Simulation summary

We ran GGA-PBEsol on BaTiIrIn (space group F-43m) and found that its lowest optical-branch frequency at the BZ center (negative for an imaginary mode) is 70.79 cm^-1. When Al₄PAsSb₂ (space group R3m) (shear strain of +1.2% between the [1-100] and [11-20] directions) is calculated with PET-MAD-S 1.6 (machine-learned potential), the lowest optical-branch frequency at the BZ center (negative for an imaginary mode) is 46.12 cm^-1. When HfTa₂Pt₂S₁₀ (space group C2/m) (under biaxial strain of +1.5% in the (100) plane, other dimensions fixed) is calculated with rVV10, the lowest optical-branch frequency at the BZ center (negative for an imaginary mode) is 42.35 cm^-1. We ran WC on Sr2AlO4 (space group I4/mmm) and found that its lowest optical-branch frequency at the BZ center (negative for an imaginary mode) is 129.7 cm^-1. We ran r2SCAN+rVV10 on TiVS2Se2 (space group P-3m1) and found that its lowest optical-branch frequency at the BZ center (negative for an imaginary mode) is 34.69 cm^-1. We ran HISS on GeS₂ (space group I-42d) ((110) in-plane biaxial strain of +2.4%) and found that its lowest optical-branch frequency at the BZ center (negative for an imaginary mode) is 96.05 cm^-1. When GaAlB₂N₄ (space group Pm) is calculated with GGA-PBEsol, the lowest optical-branch frequency at the BZ center (negative for an imaginary mode) is 200.4 cm^-1, the average high-frequency dielectric constant is 5.157 and the direction-averaged n(0) is 2.271. We ran PET-OMAD-S (machine-learned potential) on HfZr4Cu (space group P4/mmm) and found that its lowest optical-branch frequency at the BZ center (negative for an imaginary mode) is 62.19 cm^-1. We ran r²SCAN on Hf₂S (space group P6₃/mmc) (under biaxial strain of +2.4% in the (10-10) plane, other dimensions fixed) and found that its lowest optical-branch frequency at the BZ center (negative for an imaginary mode) is 70.59 cm^-1. We ran HSE on GaAlAsSb (space group Pmc2₁) and found that its lowest optical-branch frequency at the BZ center (negative for an imaginary mode) is 53.96 cm^-1. When Fe₂Co₇Pd₃ (space group Cm) is calculated with EAM (force field), the lowest optical-branch frequency at the BZ center (negative for an imaginary mode) is 66.11 cm^-1. We ran PET-OMat-S (machine-learned potential) on Al5P3BiSb (space group R3m) and found that its lowest optical-branch frequency at the BZ center (negative for an imaginary mode) is 33.18 cm^-1. When Ti₃V₃MoMn (space group R-3) is calculated with GGA-PBEsol, the lowest optical-branch frequency at the BZ center (negative for an imaginary mode) is 118.7 cm^-1. When LaRuRhP₂ (space group I-4m2) is calculated with SevenNet-l3i5 (machine-learned potential), the lowest optical-branch frequency at the BZ center (negative for an imaginary mode) is 53.83 cm^-1. When NbAl₂Mn₃ (space group P4/mmm) (at the lattice parameters of HfAl₂Mn₃) is calculated with r²SCAN, the lowest optical-branch frequency at the BZ center (negative for an imaginary mode) is 116.2 cm^-1. When Y2ZnTiO6 (space group R-3) is calculated with r2SCAN+D3(BJ)-ATM, the lowest optical-branch frequency at the BZ center (negative for an imaginary mode) is -83.19 cm^-1, the average high-frequency dielectric constant is 4.852, the direction-averaged n(0) is 2.203 and the n_e − n_o is -0.044. We ran GGA-PBEsol on anatase TiO₂ (uniaxial [110] strain of +1%) and found that its lowest optical-branch frequency at the BZ center (negative for an imaginary mode) is 127.5 cm^-1, its directionally averaged lattice thermal conductivity κ_L at 300 K is 9.137 W m⁻¹ K⁻¹, its κ_L (⊥ c, 300 K) is 11.11 W m⁻¹ K⁻¹, its c-axis component of the lattice thermal conductivity tensor at 300 K is 5.194 W m⁻¹ K⁻¹ and its mean κ_lat of the monoisotopic crystal at T = 300 K is 9.164 W m⁻¹ K⁻¹. In experiments on TiO2 (I41/amd), the thermal conductivity is 13.9 W/(m K) (film, 345 nm, in the basal plane, 295 K, beam-offset time-domain thermoreflectance) and the thermal conductivity is 4.3 W/(m K) (film, 345 nm, along c, 295 K, time-domain thermoreflectance). In experiments on TiO2 (anatase, I41/amd), the thermal conductivity is 5.7 W/(m K) (300 nm polycrystalline sputtered film, through-thickness, electrical conductivity below 3 S/m, pulsed light heating thermoreflectance). We ran PET-OMat-S (machine-learned potential) on Y₃PdCd₂ (space group P4/mmm) and found that its lowest optical-branch frequency at the BZ center (negative for an imaginary mode) is 58.92 cm^-1. We ran Tersoff (force field) on zincite (ZnO) (under biaxial strain of -3% in the (10-10) plane, other dimensions fixed) and found that its lowest optical-branch frequency at the BZ center (negative for an imaginary mode) is 146.5 cm^-1. When HfMoGe (space group Pnma) is calculated with SevenNet-l3i5 (machine-learned potential), the lowest optical-branch frequency at the BZ center (negative for an imaginary mode) is 68.43 cm^-1. When SrMoIr (space group P4/nmm) is calculated with HSE12s, the lowest optical-branch frequency at the BZ center (negative for an imaginary mode) is 85.40 cm^-1. We ran GGA-PBEsol on ZrAgSn (space group P63mc) and found that its lowest optical-branch frequency at the BZ center (negative for an imaginary mode) is 49.95 cm^-1, its phonon-limited basal-plane resistivity at 300 K is 140.2 uOhm cm, its 300 K lattice-scattering resistivity along c is 26.96 uOhm cm, its electron-phonon coupling strength λ is 0.388 and its electronic MFP λ_e (T = 300 K) is 5.155 nm. We ran r²SCAN on Nb₄Co (space group Fmmm) and found that its lowest optical-branch frequency at the BZ center (negative for an imaginary mode) is 81.33 cm^-1. We ran PET-OMat-S (machine-learned potential) on ScAgS2 (space group P3m1) and found that its lowest optical-branch frequency at the BZ center (negative for an imaginary mode) is 45.53 cm^-1.